Calculated properties

[DFT (PBEsol)] β-Zn₂P₂O₇: theoretical bandgap energy = 3.50 eV
[DFT (PBEsol)] zinc blende HfC, +1.2% uniaxial deformation along [111]: theoretical bandgap energy = 0.19 eV
[GW (G0W0@PBE)] TlPbI₃ (Pm-3m, cubic): theoretical bandgap energy = 1.94 eV; vs measured: TlPbI3 (Cmcm): band gap 2.23 eV (powder, 295 K, diffuse reflectance)
[DFT (r2SCAN)] double perovskite Cs₂NaYBr₆: theoretical bandgap energy = 4.73 eV
[r2SCAN+rVV10] TaSiCSn (Pmm2, orthorhombic): theoretical bandgap energy = 0.00 eV
[vdW-DF-cx] InGaN₂ (P3m1, trigonal): theoretical bandgap energy = 0.20 eV; vs measured: In0.5Ga0.5N (alloy, wurtzite, P63mc): band gap 1.75 eV (film, 295 K, optical absorption)
[DFT (r2SCAN)] PrAg2Zn (Fm-3m) (remark: 4f levels left out): theoretical bandgap energy = 0.00 eV
[DFT (PBEsol)] Ni₂AgGe (Fm-3m, cubic), using the Ni₂AgSn cell parameters: theoretical bandgap energy = 0.00 eV
[PBEsol0] rock salt PbTe (Fm-3m, cubic), +1.5% equibiaxial strain in (001), other strain components zero: theoretical bandgap energy = 1.59 eV; vs measured: unstrained PbTe (Fm-3m): band gap 0.31 eV (direct)
[hybrid DFT (HSE06)] ThHfBr8 (C2): theoretical bandgap energy = 3.18 eV
[hybrid DFT (HSE06)] WTeO₅ (P2₁, monoclinic): theoretical bandgap energy = 3.59 eV
[r2SCAN+rVV10] SnPBr (P3m1, trigonal): theoretical bandgap energy = 1.83 eV